{"compound": "1T-hafnium disulphide", "space_group": "P3̄m1", "method": "r2SCAN, of the electrons alone, at long wavelengths", "birefringence": 0.780, "refraction index": 2.737, "measured": "refractive index 2.49"}
{"compound": "Pb2SeBr2", "space_group": "Pnma", "method": "r2SCAN, of the electrons alone, at long wavelengths", "birefringence": 0.266, "refraction index": 2.735}
{"compound": "LaScS₃", "space_group": "Pnma", "method": "r2SCAN, of the electrons alone, at long wavelengths", "birefringence": 0.066, "refraction index": 2.688}
{"compound": "Sb₃S₄Cl", "space_group": "P2₁/m", "method": "r2SCAN, of the electrons alone, at long wavelengths", "birefringence": 0.987, "refraction index": 3.073}
{"compound": "rhombohedral arsenic tritelluride", "method": "r2SCAN, of the electrons alone, at long wavelengths", "birefringence": 2.111, "refraction index": 7.017, "measured": "As2Te3 (phase not stated): refractive index 3.8 (film, wavelength 1-8 um)"}
{"compound": "CaSiF₆ (calcium fluorosilicate)", "space_group": "R3̄", "method": "r2SCAN, of the electrons alone, at long wavelengths", "birefringence": 0.007, "refraction index": 1.400}
{"compound": "NaBiTi₂O₆ (bismuth sodium titanate)", "space_group": "R3", "method": "HSE06, of the electrons alone, at long wavelengths", "birefringence": 0.206, "refraction index": 2.310, "measured": "Na0.5Bi0.5TiO3 (alloy, R3c): refractive index 2.346 (film, at 2066 nm, ellipsometry)"}
{"compound": "Ti(SCN)₂S", "space_group": "P1", "method": "r2SCAN, of the electrons alone, at long wavelengths", "birefringence": 0.928, "refraction index": 2.383}
{"compound": "AuSCl", "space_group": "P2₁/c", "method": "r2SCAN, of the electrons alone", "birefringence": 0.861, "refraction index": 2.668}
{"compound": "K₂TlCl₃", "space_group": "P4/mmm", "method": "r2SCAN, of the electrons alone, at long wavelengths", "birefringence": 0.074, "refraction index": 1.797}
{"compound": "NH4Na2I3", "space_group": "Cm", "method": "r2SCAN, of the electrons alone, at long wavelengths", "birefringence": 0.009, "refraction index": 1.754}
{"compound": "Na₃YF₆ (sodium hexafluoroyttrate)", "space_group": "Fm3̄m", "method": "r2SCAN, of the electrons alone, at long wavelengths", "birefringence": 0.000, "refraction index": 1.369}
{"compound": "ZnCrO₄ (zinc chromate)", "space_group": "Cmcm", "method": "r2SCAN, of the electrons alone", "birefringence": 0.216, "refraction index": 2.123}
{"compound": "hexagonal antiperovskite Ba₃BiN", "method": "r2SCAN, of the electrons alone", "birefringence": 0.104, "refraction index": 3.120}
{"compound": "NbO₂F (niobium dioxyfluoride)", "space_group": "P4/mmm", "method": "r2SCAN, of the electrons alone", "birefringence": 0.788, "refraction index": 2.222}
{"compound": "KMgAlF₆", "space_group": "Imma", "method": "r2SCAN, of the electrons alone, at long wavelengths", "birefringence": 0.006, "refraction index": 1.361}
{"compound": "Ti₂CO₂", "space_group": "P3̄m1", "method": "r2SCAN, of the electrons alone", "birefringence": 1.977, "refraction index": 3.621}
{"compound": "RaPb₂Cl₆", "space_group": "P3̄m1", "method": "r2SCAN, of the electrons alone", "birefringence": 0.024, "refraction index": 1.926}
{"compound": "TlPbLaCl₆", "space_group": "P6̄", "method": "r2SCAN, of the electrons alone", "birefringence": 0.006, "refraction index": 2.098}
{"compound": "UMoO6", "space_group": "R3", "method": "r2SCAN, of the electrons alone, at long wavelengths", "birefringence": 0.121, "refraction index": 2.744}
{"compound": "Hg2Zn3(CN)4Cl2", "space_group": "C222", "method": "r2SCAN, of the electrons alone, at long wavelengths", "birefringence": 0.038, "refraction index": 1.549}
{"compound": "Hg(SCN)Cl", "space_group": "Pnma", "method": "r2SCAN, of the electrons alone", "birefringence": 0.409, "refraction index": 1.949}
{"compound": "ZrCl₃ (zirconium trichloride)", "space_group": "P6̄2m", "method": "r2SCAN, of the electrons alone", "birefringence": 2.511, "refraction index": 2.826}
{"compound": "CuBe₂AlTe₄", "space_group": "I4̄", "method": "r2SCAN, of the electrons alone, at long wavelengths", "birefringence": 0.008, "refraction index": 2.762}